Calculated properties

AuSn2 (Pa-3); r2SCAN+rVV10; volume: 24.7 Å³ per atom [experiment: AuSn2 (Pbca): volume 23.72 Å³/atom (diffraction)]
Cs2Tl2NiPdSe4 (Pmm2, No. 25), 1/1 superlattice; r2SCAN+rVV10; volume: 28.9 Å³ per atom
Sc4RhAg2In (R-3m, No. 166); r²SCAN; volume: 19.6 Å³ per atom
Nb4MnRu (Pmmn, No. 59); MACE-MPA-0 (machine-learned potential); volume: 16.2 Å³ per atom